For potassium (K), the ionization energy is 419 kJ/mol.

Calcium (Ca) has an ionization energy of 590 kJ/mol.

Tables give the ionization energy of scandium (Sc) as 633 kJ/mol.

For titanium (Ti), the ionization energy is 659 kJ/mol.

The ionization energy of the vanadium (V) atom is 651 kJ/mol.

Chromium (Cr) has an ionization energy of 653 kJ/mol.

The ionization energy of the manganese (Mn) atom is 717 kJ/mol.

Tables give the ionization energy of iron (Fe) as 762 kJ/mol.

For cobalt (Co), the ionization energy is 760 kJ/mol.

The ionization energy of nickel (Ni) is 737 kJ/mol.